When Li2Nd2Ge3 [Cmcm] is calculated with r²SCAN, the mean atoms-in-molecules (AIM) basin volume for Li is 3.5 Å3, the mean atoms-in-molecules (AIM) basin volume for Nd is 22.0 Å3 and the mean atoms-in-molecules (AIM) basin volume for Ge is 31.0 Å3. We ran rVV10 on α-Bi2SeO5 ((100) biaxial strain, ε = -0.8%) and found that its E(ε) − E(0) is 0.723 meV/atom and its mean in-plane stress σ∥ (positive = tensile) is -0.889 GPa. We ran r²SCAN on Ni5Pt2 [C2/c] and found that its N(EF) with SOC is 1.08 per eV per atom and its binding energy per atom relative to free atoms (SOC included) is 4.77 eV atom⁻¹. When Cs2CoCl4 [Pnma] is calculated with r2SCAN+U+rVV10 shifted to the HSE06 gap, the long-wavelength refractive index is 1.66, the electronic contribution to the dielectric constant is 2.75, the RI at 589 nm is 1.68, the optical anisotropy Δn in the long-wavelength limit is 0.011, the Δn(589 nm) is 0.012 and the Abbe number is 43. Experimentally, it has a refractive index of 1.585 (powder, at 589 nm, middle principal value, grain immersion in white light). We ran r2SCAN+rVV10 on Cs4InI5 [I4] and found that its B0 is 11 GPa. When La2BiRhO6 [P2_1/c] is calculated with r²SCAN, the enthalpy of formation is -2.4 eV atom⁻¹. We ran GGA-PBEsol on a neutral vacancy on the Ta sublattice in ordered Ta0.5Nb0.5W [Fm-3m] (32-atom cell, chemical potentials of the pure elements) and found that its energy of formation is 5.1 eV. When Ti4PdAg [Cmmm] is calculated with HSE, the volume is 17 Å³ per atom.